DFT results

1. Ti2GeC MAX phase [P63/mmc]: DFT-PBEsol c33 310 GPa, c44 129 GPa, c66 113 GPa
2. LaRu2Ga2B [P4/mmm, no. 123]: DFT-PBEsol c33 252.8 GPa, c44 80.37 GPa, direction-averaged Drude plasma frequency 2.776 eV, intraband plasma frequency ω_p (E ∥ ab) 2.683 eV, free-carrier plasma energy in the c direction 2.953 eV, product of resistivity and electron mean free path, averaged over directions 28.80 10⁻¹⁶ Ω m²
3. thoria [Fm-3m, no. 225]: vdW-DF3-opt2 c33 360 GPa, c44 76.2 GPa, c66 76.2 GPa [measured: C44 = 79.7 GPa (cubic, single crystal, 298 K)]
4. InAl3N2P2 [P3m1, no. 156]: DFT-HSE06 c33 263.3 GPa, c44 47.56 GPa, VRH Poisson's ratio 0.293, empirical-model Hv 8.130 GPa, longitudinal sound speed in the polycrystalline material 7.058 km s⁻¹, isotropic aggregate V_S 3.819 km s⁻¹
5. Ba3ZrAl2O9 [P-3m1]: DFT-PBEsol c33 258.8 GPa, c44 69.34 GPa, maximum zone-centre vibrational frequency of the computational cell 712.0 cm⁻¹, VRH Poisson's ratio 0.290, longitudinal sound speed in the polycrystalline material 6.390 km s⁻¹, isotropic aggregate V_S 3.475 km s⁻¹
6. urania [Fm-3m, no. 225]: optB88-vdW c33 378 GPa, c44 71.5 GPa, c66 71.5 GPa [measured: C44 = 64.1 GPa (single crystal, 300 K)]
7. HfZrN2O [I4mm]: DFT-PBEsol c33 276.9 GPa, c44 18.73 GPa, VRH Poisson's ratio 0.383, longitudinal sound speed in the polycrystalline material 5.990 km s⁻¹, isotropic aggregate V_S 2.608 km s⁻¹, Θ_D (elastic) 338.6 K
8. gallium(III) arsenide: MS2 c33 114 GPa, c44 60.6 GPa, c66 60.6 GPa [measured: C44 = 59.4 GPa (zincblende, single crystal, pure)]
9. scheelite-type lutetium orthovanadate: DFT-PBEsol c33 232.0 GPa, c44 59.09 GPa, VRH Poisson's ratio 0.330, longitudinal sound speed in the polycrystalline material 5.855 km s⁻¹, isotropic aggregate V_S 2.947 km s⁻¹, Θ_D (elastic) 439.3 K